Experimental results

Measurements on LaFeO3 (Pnma, 20 atoms per cell, 295 K, powder XRD) yield a volume of the conventional unit cell of 242.5 Å³.
By experiment, one obtains for Li2Si3Ir (P63/mmc, 12 atoms per cell, 293 K, synchrotron powder X-ray diffraction) a volume of the conventional unit cell of 170.9 Å³.
Measurements on NiSi2 (C1 (CaF2 type), Fm-3m, Z = 4) yield a volume of the conventional unit cell of 158.3 Å³.
By experiment, one obtains for Tl2Ba2CaCu2O8 (Tl2212, I4/mmm, 30 atoms per cell) a volume of the conventional unit cell of 434.6 Å³.
By experiment, one obtains for Cs2NaBiCl6 (cubic double perovskite, Fm-3m, 40 atoms per cell, single crystal, 300 K, X-ray diffraction) a volume of the conventional unit cell of 1273 Å³.
Measurements on AlPH7C2NO5 (P21/c, Z = 4, 293 K, diffraction) yield a volume of the conventional unit cell of 582.1 Å³.
By experiment, one obtains for Eu4As2O (I4/mmm, Z = 2, diffraction) a volume of the conventional unit cell of 371.9 Å³.
By experiment, one obtains for K3SbS4 (Cmc21, Z = 4, powder, 295 K, synchrotron X-ray diffraction) a volume of the conventional unit cell of 933 Å³.